First-principles data

Crystal & Space group & System & Functional & Volume [Å^3/atom] & observed \\
\hline
Sc$_{2}$CuZn$_{3}$ & No. 166 & - & PET-OMat-S (machine-learned potential) & 16.6 & - \\
skippenite (Bi$_{2}$Se$_{2}$Te) & - & (0001) in-plane biaxial strain of +0.75% & HSE06+D3(BJ) & 29.1 & unstrained Bi2Se2Te (R-3m): volume = 29.43 Å³/atom (diffraction) \\
BaMgGe & No. 194 & - & DFT (r2SCAN) & 30.9 & BaMgGe (P4/nmm): volume = 28.42 Å³/atom (diffraction) \\
2H-NbS2 & P63/mmc & +1.2% biaxial strain in the (0001) plane & r2SCAN+D3(BJ) & 19.5 & - \\
CoH$_{2}$Br$_{2}$ & No. 12 & - & r2SCAN+U+rVV10 & 20.6 & - \\
Mg2Sc2Te5 & P-1 & - & r2SCAN+rVV10 & 28.4 & - \\
Nb$_{2}$HfO$_{6}$ & No. 15 & - & DFT (r2SCAN) & 12.0 & - \\
Mo$_{4}$InGeC$_{2}$ & No. 187 & - & PET-MAD-S 1.6 (machine-learned potential) & 14.0 & - \\